metallic silver (Im-3m, No. 229) was studied in EAM (force field), where its C11 equals 94.32 GPa, its C12 equals 102.1 GPa and its C44 equals 55.36 GPa.
the Pt-Ir-Al compound PtIr4Al5 (P4/m, No. 83) was studied in PET-OMat-S (machine-learned potential), where its C11 equals 262.6 GPa, its C12 equals 195.1 GPa, its C13 equals 181.7 GPa, its C33 equals 299.4 GPa and its C44 equals 111.5 GPa.
Experimentally, HfV2 (Fd-3m) has a C11 of 128 GPa (Laves C15, 200 K), a C12 of 102 GPa (Laves C15, 200 K) and a C44 of 17 GPa (200 K, sound velocity). Within BEEF-vdW, C15 HfV2 (remark: from a calculation that gave no moduli) is found to have a C11 of 142 GPa, a C12 of 147 GPa, a C13 of 147 GPa, a C33 of 142 GPa, a C44 of -0.8 GPa and a C66 of -0.8 GPa.
Within SevenNet-0 (machine-learned potential), ruthenium copper fluoride (RuCuF6) (P-31c, No. 163) is found to have a C11 of 41.48 GPa, a C12 of 14.45 GPa, a C13 of 19.01 GPa, a C33 of 59.75 GPa and a C44 of -0.88 GPa.
PtNi3SiGe (P-6m2, No. 187) was studied in PET-OMat-S (machine-learned potential), where its C11 equals 216.3 GPa, its C12 equals 278.0 GPa, its C13 equals 117.6 GPa, its C33 equals 228.8 GPa and its C44 equals 16.42 GPa.